As measured, Na3WO4Cl (P4/nmm) has a = 7.518, c = 5.36 Å (293 K, diffraction). We ran PBE0 on Na3WO4Cl (space group P4/nmm) and found that its unit-cell parameter a is 7.520 angstrom and its length of lattice vector c is 5.356 angstrom.